Simulation summary

NiRhSb2 (Pnnm) by DFT (r2SCAN) → volume 18 Å³ per atom
Li3LaP2 (lithium lanthanum phosphide) (P-3m1) by hybrid DFT (HSE06) → calculated band gap 1.0 eV
KZn(HPO4)(H2PO4)·H2O (P-1) by DFT (r2SCAN) → volume 11 Å³ per atom [experiment: volume = 11.41 Å³/atom (298 K, diffraction)]
Mg2GeSe4 (Pnma), Se vacancy, site 8d at 0.17 0.52 0.25 by r²SCAN with HSE06 band edges (remark: further charges may be stable) → zero phonon line (electron capture at charge +1) 1.66 eV, relaxation energy (electron capture at charge +1) 0.90 eV, mean phonon energy (electron capture at charge +1) 25 meV, lower bound on the Huang Rhys factor (electron capture at charge +1) 36.4, classical barrier to nonradiative capture (electron capture at charge +1) 0.16 eV, emission peak if radiative (electron capture at charge +1) 0.76 eV
K2LaNb6Cl18 (potassium lanthanum niobium chloride) (R-3) by DFT (r2SCAN) → nearest neighbours (Nb–Cl) 2.46 Å, nearest neighbours (La–Cl) 2.81 Å, nearest neighbours (K–Cl) 3.43 Å
U-Tc-Ni compound UTcNi2 (P4/mmm) by DFT (r2SCAN) → states at Fermi level with spin-orbit coupling 1.01 per eV per atom
hollandite-type RbCr4O8 by r²SCAN+U → shear modulus 63 GPa
LaMgBi3 (Pbcm) by r²SCAN+rVV10 → nearest neighbours (Mg–Bi) 3.07 Å, nearest neighbours (Bi–Bi) 3.21 Å, nearest neighbours (La–Bi) 3.34 Å
C8H8O2Te2 (P-1), +1% biaxial (001) strain at constant perpendicular cell length by DFT (LDA) → calculated band gap 0.7 eV
Al3B3As4Sb2 (P3m1), (0001) biaxial strain, ε = -1.5% by r²SCAN+SOC → energy relative to the unstrained cell 5.281 meV/atom, mean in-plane stress, positive in tension -2.793 GPa
anti-CdI2-type Ti2O, substitutional W on the Ti site, 1/18 substitution by AM05 → density of states within about 0.4 eV of the Fermi level 0.476 states/eV per atom
LiGa(SeO3)2 (I-42d), T/K = 600 by DFT (r2SCAN) → frequency below which heat is carried in 100 nm grains (50%) 56 cm-1, frequency below which heat is carried in 100 nm grains (90%) 121 cm-1
rock salt SnS, holes in the valence band by HSE06 + SOC → highest power factor over relaxation time (300 K) 14 ×10¹⁰ W/(m K² s), highest power factor over relaxation time (600 K) 39 ×10¹⁰ W/(m K² s), highest power factor over relaxation time (900 K) 80 ×10¹⁰ W/(m K² s)
NbW3S3Se5 (P3m1), +2% biaxial (0001) strain at constant perpendicular cell length by r²SCAN-L → density of states within about 0.4 eV of the Fermi level 0.248 states/eV per atom
C4H12Br4FeAs (F-43m) by rVV10 → mean electron effective mass 8.38 electron masses
Ba2AgTeO6 (I4/m) by DFT (r2SCAN) → field gradient Vzz (Ag) -8.16 ×10²¹ V/m², field gradient's asymmetry (Ag) 0.02, field gradient Vzz (Ba) -5.89 ×10²¹ V/m², field gradient's asymmetry (Ba) 0.02, quadrupole coupling size (Ba) 33.6 MHz, highest NQR line (Ba) 16.8 MHz
CsSc3O5 (cesium scandium oxide) (P-6m2) by DFT (r2SCAN) → density 4.57 g/cm³, energy above competing phases 136 meV/atom, cohesive energy 6.31 eV/atom
junction between AlGaAs (Al fraction 0.875) and GaAs on a (110) GaAs substrate by HSE06 + SOC → electron barrier from the first layer into the second -0.152 eV, hole barrier from the first layer into the second -0.504 eV, calculated first layer's gap 1.961 eV, calculated second layer's gap 1.304 eV
chalcopyrite BeSiAs2 by hybrid DFT (HSE06) → calculated least direct gap 1.66 eV
VO (vanadium oxide) (P6_3/mmc) by r²SCANh → formation energy -2.5 eV per atom [experiment: VO (face-centred cubic, NaCl type, Fm-3m): formation enthalpy = -432 kJ/mol, or -2.24 eV/atom (298 K)]
BaMgPF (P4/nmm) by DFT (r2SCAN) → strongest infrared line 285 cm-1, strongest infrared line's intensity 787 km/mol, total infrared intensity 1636 km/mol, highest polar longitudinal frequency 379 cm-1
P63/mmc Ti(0001) on R3m GeTe(11-20) by r²SCAN+rVV10 (remark: this method failed a lab check: work of separation) → work of separation 2.72 J/m²
Ir (P63/mmc) by DFT (r2SCAN) → highest phonon energy 25 meV
Ti2TaMo2 (R-3m) by DFT (r2SCAN) → resistivity times mean free path, ρλ (along c) 9.382 10⁻¹⁶ Ω m²